Simulation summary

crystal, space group, system, theory, volume per atom [Å³ per atom], observed
Sc2AsCl2, P-3m1, -, r2SCAN+rVV10, 22.1, -
RbFeO2, Pna21, -, r2SCAN+U, 17.2, "RbFeO2 (Pbca): volume 16.86 Å³/atom (298 K, diffraction)"
NaO3Pb2Rb, R32, -, r2SCAN, 21.6, -
Fe4K2O7, P-31m, -, r2SCAN+U+rVV10, 12.3, -
AgCuF8, C2/m, -, PBE, 15.6, -
cubic AsB, -, biaxially strained by +0.75% in the (001) plane, PBEsol, 13.7, unstrained AsB (F-43m): volume 13.63 Å³/atom (diffraction)
GaPd3, Pm-3m, -, LDA, 14.0, -
A15 AuV3, Pm-3n, -, PW91, 14.5, AuV3 (Pm-3m): volume 15.57 Å³/atom (diffraction)